DFT results

1. MgAl$_2$O$_4$(001) with a NiAl(110) overlayer: r2SCAN+rVV10 equilibrium interfacial distance d$_0$ 2.63 Å
2. YTi2Ge2 (I4/mmm): r2SCAN meta-GGA atomic volume 19.3 Å^3/atom
3. Ca$_3$PSb (Pmmn): TASK strong optical absorption onset E$_{onset}$ at 10 μm⁻¹ 2.597 eV, reflectance R at λ = 589 nm 24.65 %, n at 589 nm 2.971, extinction coefficient κ (λ = 589 nm) 0.051, n at 193 nm 1.792, extinction coefficient κ (λ = 193 nm) 1.846
4. amorphous silver-tellurium (14 at.% Ag and 86 at.% Te): r2SCAN+rVV10 (remark: a learned potential made the glass; this method failed its lab check; its conductivities tend to be low) κ$_{AF}$ at 300 K 0.171 W/(m·K), thermal diffusivity at 300 K 0.138 mm²/s
5. AgGeSiP$_3$ (Cm), strontium at the silver position (Sr$_{\mathrm{Ag}}$), in the growth that favours it most: r2SCAN with HSE06 band edges (remark: further charges may be stable) defect formation energy at mid-gap 2.56 eV
6. Fe-Mn compound FeMn$_4$ (I4/m): DFT (PBEsol) (remark: not the ground state; doubtful) wavenumber of the lowest-lying optical phonon at the Brillouin zone centre (negative if imaginary) 187.4 1/cm
7. barium yttrium nickel oxide (BaY$_2$NiO$_5$) (Immm), (0 1 0) facet: r2SCAN meta-GGA surface energy 1.05 J/m2
8. GeP (R$\bar{3}$m), atomically thin sheet, 2 layers: rVV10 cleavage energy E$_{cl}$ 0.41 J/m2
9. Na2ErSbTe4 (P2/m): r2SCAN+rVV10 (remark: 4f levels left out) calculated energy gap 1.21 eV
10. nickel tungsten oxide (NiWO$_4$) (P2/c), -2% biaxial strain in the (010) plane: r2SCAN meta-GGA atomic volume 10.4 Å^3/atom [measured: unstrained NiWO4 (P2/c): volume 10.65 Å³/atom (diffraction)]
11. strontium gold aluminum germanide (SrAuAl$_4$Ge$_2$) (R$\bar{3}$m): r2SCAN meta-GGA wavelength of the dip in R(λ) 710 nm, R at the reflectance dip 35 %
12. Cr$_2$AlC(0001) (P6$_3$/mmc) on TiSi(001) (Pnma): r2SCAN+rVV10 W$_{sep}$ 4.25 J/m2, shortest distance across the interface 2.34 Å, interfacial contact potential 0.78 eV